HSE06 gives the random-alloy phase of Mo$_{0.125}$Sc$_{0.875}$N (Fm$\bar{3}$m) a calculated energy gap of 0.66 eV. r2SCAN gives Er2 O4 Se1 Si1 (Pbcm) (remark: 4f levels left out) a calculated energy gap of 3.22 eV. r2SCAN predicts that YCu4Al2 (I4/mmm) has a calculated energy gap of 0.00 eV. HSE06 gives Cr1 O6 Ra2 U1 (Fm$\bar{3}$m) a calculated energy gap of 3.90 eV. In the lab, Ga1 H1 O2 (Pnma) shows a band gap of 4.9 eV (nanostructure, UV-vis absorption). HSE06 gives Ga1 H1 O2 (P1) (on the lattice of HFeO2) a calculated energy gap of 4.90 eV. HSE06 gives Ce1 Ge1 Ni1 (P6$_3$/mmc) a calculated energy gap of 0.00 eV. r2SCAN predicts that Au3 Be4 Pd1 (R3) has a calculated energy gap of 0.00 eV. MS0 predicts that Fe4 Si4 U1 (I4/m) (+3.6% biaxial strain in the (001) plane, other dimensions held) (remark: not the ground state) has a calculated energy gap of 0.00 eV. HSE06 predicts that Ag1 F6 Fe1 Ni1 (P$\bar{3}$1c) has a calculated energy gap of 3.22 eV. HSE06 gives B3 Co1 La1 O7 (Cmme) a calculated energy gap of 4.17 eV. HSE06 gives Ge1 Si7 Ti4 (P4mm) (on the lattice of W4GeSi7) a calculated energy gap of 0.00 eV. BEEF-vdW gives Ni5 Pd5 Ta2 (Pmmm) a calculated energy gap of 0.00 eV. HSE06 gives Cl2 Dy1 Ge1 Ho1 (P3m1) (remark: 4f levels left out) a calculated energy gap of 0.36 eV. r2SCAN predicts that Fe2 Si3 (P$\bar{4}$c2) has a calculated energy gap of 0.26 eV. BEEF-vdW gives As2 Ca1 Rb2 Sr1 (P$\bar{4}$m2) a calculated energy gap of 1.04 eV. OFR2 predicts that Mg3Zr2 (R-3m) (+1% biaxial strain in the (0001) plane) has a calculated energy gap of 0.00 eV.